Crystal & Symmetry & expt. & Theory & Remark & Result \\
\hline
ZrIr & Cmcm & - & r²SCAN & - & net magnetic moment 0.00 μB/atom \\
Ti$_6$Sn$_2$Sb & P$\bar{6}$2m & - & r²SCAN & - & volume 19.0 Å³/atom \\
RhTeCl & C2/m & - & r2SCAN + SOC & The undoped crystal's own electrons and holes change the coefficient by 10 μV/K or more up to 10¹⁸ per cm³ at 600 K and up to 10¹⁹ at 900 K, and the second set's often at heavier doping and lower temperature too. Those values, of which some even have their sign reversed, hang on the gap, and on giving electrons and holes the same relaxation time. r2SCAN usually makes a gap too narrow. HSE06 gives these bands a gap of 1.63 eV & undoped Seebeck coefficient (best conducting, 600 K) -181 μV/K; undoped Seebeck coefficient (best conducting, 900 K) -172 μV/K; undoped Seebeck coefficient (second, 600 K) -583 μV/K; undoped Seebeck coefficient (second, 900 K) -385 μV/K; undoped Seebeck coefficient (third, 600 K) -462 μV/K; undoped Seebeck coefficient (third, 900 K) -292 μV/K \\
orthorhombic PdS$_2$ & - & band gap = 0.7 eV & HSE & - & calculated least direct gap 1.73 eV; calculated band gap with spin-orbit coupling 0.86 eV \\